Computed values

- PtPdRuTi [Pmmm]: AM05 atomic volume 14.2 Å3/atom
- Sn3NO4F3 [R3], at 10 GPa: vdW-DF3-opt2 atomic volume 13.2 Å3/atom
- TcMnF₆ [P2/c]: r2SCAN+U atomic volume 13.7 Å3/atom
- indium antimonide [Pmna], uniaxially strained by +1.5% along [001]: DFT-PBEsol atomic volume 27.5 Å3/atom [experiment: unstrained InSb (F-43m): volume = 33.85 Å³/atom (diffraction)]
- GaAlY [P6̄m2]: GAM (remark: doubtful: it relaxed to a cell whose proportions differ from the given one's by over 8%) atomic volume 19.8 Å3/atom
- AlRhO3 [R3m]: DFT-HSE06 atomic volume 9.7 Å3/atom
- GaAgPt₂Sc₄ [R3̄m]: DFT-r2SCAN atomic volume 18.4 Å3/atom
- Cs2LiInCl6 [P-3m1], +1.5% uniaxial strain along [1-100]: r2SCAN+D3(BJ)-ATM atomic volume 28.6 Å3/atom [experiment: unstrained Cs2LiInCl6 (R-3m): volume = 28.02 Å³/atom (diffraction)]